DFT results

SrMn₆As₄ (strontium manganese arsenide) in #187 / r²SCAN / formation energy per atom: -0.50 eV/atom
Nb₄Ge₂CN in #164 / r²SCAN (remark: metallic, and in good metals electrons carry most of the heat) / K/μ: 2.18 / compressional wave velocity: 6.50 km s⁻¹ / S-wave velocity V_S: 3.47 km s⁻¹ / Debye-averaged speed of sound: 3.88 km s⁻¹ / θ_D: 476 K / κ_ph,min: 1.3 W/m·K
Ac2MgGeO6 in P4/mmm / r²SCAN / computed band gap: 4.29 eV
Fe2In3 in P-3m1 / LDA / orbital moment m_orb of the most strongly magnetic element: 0.097 μB / ν_VRH: 0.348 / speed of sound (longitudinal, polycrystalline): 4.159 km s⁻¹ / speed of sound (shear waves, polycrystal): 2.008 km s⁻¹ / θ_D from elastic constants: 258.9 K
RhGe2 in C2/m / r²SCAN / 4d-projected electron count per Rh site in the occupied bands: 8.3 / Rh 4d-band center vs. E_F (occupied states): -3.23 eV / 4s-projected electron count per Ge site in the occupied bands: 1.4 / Ge 4s-band center vs. E_F (occupied states): -8.71 eV / 4p-projected electron count per Ge site in the occupied bands: 2.5 / Ge 4p-band center vs. E_F (occupied states): -4.04 eV
MgHg₅Te₆ (magnesium mercury telluride) in #156 / SevenNet-l3i5 (machine-learned potential) / V/N: 36.7 Å^3/atom
CrVO4-type gallium phosphate / SCAN / computed lowest direct band-gap energy E_dir: 4.205 eV [lab value: GaPO4 (P3121): band gap = 7.1 eV]
chalcopyrite cadmium germanium phosphide, electron carriers / PBEsol on HSE06 bands / carrier drift mobility (300 K): 3400 cm² V⁻¹ s⁻¹ / 300 K thermoelectric weighted mobility (μ_W): 130 cm² V⁻¹ s⁻¹ / carrier diffusion coefficient at 300 K: 88 cm²/s / momentum relaxation time at 300 K: 240 fs / acoustic phonon contribution to resistivity (to the nearest 5%): 5 / m*_cond(300 K): 0.12 m_0
CrZrO₄ (chromium zirconium oxide) in #109 / HSE06 / computed band gap: 1.44 eV
Ce2HCl3 in C2/m / r2SCAN+U / energy offset ΔE to the next same-spin valence band: 0.20 eV
indium(III) sulfide (In₂S₃) in #167, neutral indium vacancy defect, In-rich / r²SCAN / E_f: 4.56 eV
MgNiP₄O₁₂ in #15 / HSE06 / electronic part of the relative permittivity (ε_el): 2.57 / refractive index n: 1.60 / birefringence Δn: 0.018 / normal-incidence reflectance below the band gap: 0.054 / electronic polarizability: 17.2 Å³ per formula unit
amorphous Al₃₀Ta₆Ti₃₉W₂₅ / r²SCAN (remark: a learned potential made the glass; some cells are partly ordered) / isochoric specific heat capacity from harmonic phonons at 100 K: 0.161 kJ/(kg K) / isochoric specific heat capacity from harmonic phonons at 150 K: 0.215 kJ/(kg K) / isochoric specific heat capacity from harmonic phonons at 200 K: 0.245 kJ/(kg K) / isochoric specific heat capacity from harmonic phonons at 250 K: 0.262 kJ/(kg K) / isochoric specific heat capacity from harmonic phonons at 300 K: 0.272 kJ/(kg K) / isochoric specific heat capacity from harmonic phonons at 400 K: 0.283 kJ/(kg K)
Ru₆Ag₆ZnAlGe₂Si₂ in #99 / PBEsol / magnetic moment per atom: 0.00 Bohr magnetons per atom
InPu₂F₈ (indium plutonium fluoride) in #8 / r2SCAN+U / d_NN(Pu–F): 2.29 Å / d_NN(In–F): 2.72 Å
Sr6CaHf(BO3)6 in R-3, La on Ca's site / r2SCAN with HSE06 band edges (remark: further charges may be stable) / no. of unpaired electrons for defect charge +1: 0.00 / no. of unpaired electrons for defect charge 0: 1